We ran r2SCAN+rVV10 on the BaAl₂Te₄(210) surface (P4/nbm) (outermost layer BaTe (out of BaAl₂Te₂), subsurface Te, Al₂Te (out of BaAl₂Te₂) and Te) and found that its Δz of surface Te (positive away from the slab center) is 0.02 Å and its Δz of surface Ba (positive away from the slab center) is -0.56 Å.

We ran r2SCAN+U on MgMnB₂O₅ (P1̄) and found that its rms displacement u_rms of B along [100] at T = 298 K is 0.081 Å, its RMS atomic displacement (B, b axis, 298 K) is 0.070 Å, its B c-axis RMS displacement at 298 K is 0.072 Å, its rms displacement u_rms of O along [100] at T = 298 K is 0.099 Å, its RMS atomic displacement (O, b axis, 298 K) is 0.081 Å and its O c-axis RMS displacement at 298 K is 0.080 Å.

In the lab, MgNb2O6 (Pbcn) shows a volume of 11.31 Å³/atom (diffraction). We ran PBE0 on columbite-type MgNb₂O₆ and found that its mean atomic volume is 11.3 Å³ per atom.

When BaCa₂Ag₂Sn₂ (R3̄m) is calculated with PBEsol with spin–orbit coupling, the plasma frequency along the a axis is 1.6 eV and the ħω_p,c is 1.6 eV.

We ran r2SCAN on ordered CuSe₀.₂₅S₀.₇₅ (Pmn2₁) and found that its average Bader charge of Cu is 0.62 e, its average Bader charge of Se is -0.45 e and its average Bader charge of S is -0.67 e.

When titanium nitride (001)/Mo-terminated trimolybdenum silicide (001) is calculated with r2SCAN+rVV10, the interface separation energy is 2.32 J/m2, the work of adhesion (capped at twice the metal surface energy) is 2.32 J/m2, the wetting angle is 72 ° and the interfacial spacing d is 1.79 Å.

We ran TASK on URe₂ (Cmcm) and found that its DOS near EF (about ±0.4 eV) is 1.366 states/eV per atom.

When YB₁₂ (Fm3̄m) is calculated with r2SCAN, the K0 is 223 GPa.

We ran r2SCAN on Rb2Mg3CdF12 (R-3m) and found that its electron occupation of the 4p subshell per rubidium atom is 6.0, its occupied Rb 4p band center relative to the valence band maximum is -7.37 eV, its electron occupation of the 4d subshell per cadmium atom is 9.6, its occupied Cd 4d band center relative to the valence band maximum is -6.31 eV, its electron occupation of the 2p subshell per fluorine atom is 5.7 and its occupied F 2p band center relative to the valence band maximum is -1.58 eV.

We ran r2SCAN on WMnCoIr (Pmmm) and found that its EFG tensor eigenvalue Vzz for Mn is 2.91 ×10²¹ V/m², its EFG asymmetry parameter η at the Mn site is 0.53, its magnitude of CQ(Mn) is 23.3 MHz and its frequency of the uppermost Mn NQR line is 6.64 MHz.

When SrNb₂N₄ (Pnma) is calculated with HSE06, the calculated min. direct gap is 2.32 eV, the calculated density is 6.20 g/cm³ and the energy relative to competing phases is 14 meV/atom.

We ran r2SCAN on Sr3Ca2Mg4 (P-3m1) and found that its magnetisation μ0M is 0.018 T and its DOS spin polarization at EF is 10 %.